Calculated properties

Pt2S2SeTe (space group P3m1), sheet, 3 layers | PBE+D3(BJ) | cleavage energy: 0.8 J/m2
B1 titanium carbide | PET-OMat-S (machine-learned potential) | volume: 10 Å³/atom; vs observed: volume 10.13 Å³/atom (diffraction)